First-principles data

trigonal La1 O6 Os1 Ti1 in P312, No. 149; HSE06; theoretical minimum direct energy gap: 2.85 eV
trigonal In1 Mo1 O4 in P3̄m1, No. 164; r2SCAN+U; theoretical minimum direct energy gap: 3.54 eV
Rb2SeI2Cl4 in I4/m; HSE06; theoretical minimum direct energy gap: 2.34 eV; bandgap calculated with spin–orbit coupling (SOC): 1.91 eV; theoretical direct gap Eg,dir with spin-orbit coupling included: 2.12 eV
CoP3 in Im-3; HSE06; theoretical minimum direct energy gap: 0.57 eV; bandgap calculated with spin–orbit coupling (SOC): 0.16 eV; theoretical direct gap Eg,dir with spin-orbit coupling included: 0.58 eV; vs experimental value: optical gap 0.45 eV (at an unstated temperature)
tetragonal chalcocite (copper(I) sulfide); HSE06; theoretical minimum direct energy gap: 1.95 eV; vs experimental value: Cu2S (monoclinic low chalcocite, P21/c): smallest direct gap 1.47 eV (nanostructure, film, UV-visible reflectance)
cubic N12 Sr3 W5 in I4₁32, No. 214; HSE06; theoretical minimum direct energy gap: 1.91 eV
cubic Cu3 Pa1 Te4 in P4̄3m, No. 215; HSE06; theoretical minimum direct energy gap: 1.19 eV; bandgap calculated with spin–orbit coupling (SOC): 1.08 eV
monoclinic Mo1 O6 Sr2 Ta1 in P2₁/c, No. 14; HSE06; theoretical minimum direct energy gap: 2.28 eV
tetragonal Al1 Ge1 Li1 S4 in I4̄, No. 82; HSE06; theoretical minimum direct energy gap: 4.27 eV
trigonal Ac2 Cl2 Sn1 in P3̄m1, No. 164; HSE06; theoretical minimum direct energy gap: 1.14 eV; bandgap calculated with spin–orbit coupling (SOC): 0.79 eV; theoretical direct gap Eg,dir with spin-orbit coupling included: 1.08 eV
trigonal Br6 Ce2 Cs1 in P3̄1m, No. 162; r2SCAN+U; theoretical minimum direct energy gap: 0.13 eV
monoclinic Sb1 Te2 in C2/m, No. 12; HSE06; theoretical minimum direct energy gap: 0.58 eV
monoclinic Ga2 N3 Sc1 in C2/m, No. 12, spin polarization neglected; r2SCAN; theoretical minimum direct energy gap: 2.60 eV
cubic Co1 Sc1 Te1 in F4̄3m, No. 216; r2SCAN; theoretical minimum direct energy gap: 1.41 eV
triclinic Ge2 Mg1 O5 in P1̄, No. 2; HSE06; theoretical minimum direct energy gap: 4.74 eV; bandgap calculated with spin–orbit coupling (SOC): 4.66 eV
monoclinic magnesium metasilicate in P2₁, No. 4; SCAN; theoretical minimum direct energy gap: 5.17 eV; vs experimental value: MgSiO3 (enstatite, Pbca): band gap 8.8 eV (300 K, normal-incidence specular reflectance)
monoclinic Br8 La2 Pb1 in C2/m, No. 12; HSE06; theoretical minimum direct energy gap: 3.80 eV; bandgap calculated with spin–orbit coupling (SOC): 3.34 eV; theoretical direct gap Eg,dir with spin-orbit coupling included: 3.38 eV
rhombohedral Fe1 O12 P3 Ti1 Zn1 in R3c, No. 161; HSE06; theoretical minimum direct energy gap: 4.16 eV
sulvanite-type copper tantalum selenide; HSE06; theoretical minimum direct energy gap: 3.03 eV
cubic Li1 O8 Pa3 in Pm3̄m, No. 221; HSE06; theoretical minimum direct energy gap: 4.35 eV; bandgap calculated with spin–orbit coupling (SOC): 4.08 eV; D_calc: 9.27 g/cm^3; formation energy ΔEcp relative to the most competing phases: -28 meV per atom
CaSn4Te5 in I4/mmm; HSE06; theoretical minimum direct energy gap: 0.53 eV; bandgap calculated with spin–orbit coupling (SOC): 0.32 eV; theoretical direct gap Eg,dir with spin-orbit coupling included: 0.32 eV
monoclinic H4 K2 N2 O2 Si1 in P2₁/c, No. 14; HSE06; theoretical minimum direct energy gap: 5.67 eV; bandgap calculated with spin–orbit coupling (SOC): 5.67 eV
Ti4V2O9 in Cc; HSE06; theoretical minimum direct energy gap: 1.62 eV
orthorhombic Mg1 Te2 Tl2 in Ibam, No. 72; HSE06; theoretical minimum direct energy gap: 1.81 eV; bandgap calculated with spin–orbit coupling (SOC): 1.46 eV; theoretical direct gap Eg,dir with spin-orbit coupling included: 1.50 eV
monoclinic vanadium(V) oxide in C2/m, No. 12; r2SCAN+U+rVV10; theoretical minimum direct energy gap: 2.17 eV; vs experimental value: V2O5 (Pmmn): smallest direct gap 2.3 eV (powder, diffuse reflectance)
LaAu3F12 in R-3c; HSE06; theoretical minimum direct energy gap: 4.52 eV; bandgap calculated with spin–orbit coupling (SOC): 4.40 eV; theoretical direct gap Eg,dir with spin-orbit coupling included: 4.40 eV
monoclinic Li1 Pa1 S3 in C2/m, No. 12; HSE06; theoretical minimum direct energy gap: 2.95 eV; bandgap calculated with spin–orbit coupling (SOC): 2.75 eV; theoretical direct gap Eg,dir with spin-orbit coupling included: 2.75 eV
orthorhombic In1 La3 Po6 in Cmc2₁, No. 36; HSE06; theoretical minimum direct energy gap: 1.30 eV
monoclinic Hf1 K2 Se6 Y2 in C2/m, No. 12; HSE06; theoretical minimum direct energy gap: 2.92 eV; bandgap calculated with spin–orbit coupling (SOC): 2.21 eV; theoretical direct gap Eg,dir with spin-orbit coupling included: 2.90 eV
K2Ni(CO3)2·4H2O in P21/c; HSE06; theoretical minimum direct energy gap: 6.24 eV
LBO (lithium triborate); PBEsol; theoretical minimum direct energy gap: 6.35 eV; vs experimental value: band gap 7.75 eV (298 K, direct)
tetragonal Ba3 O5 Sn1 in P4/mmm, No. 123; HSE06; theoretical minimum direct energy gap: 4.14 eV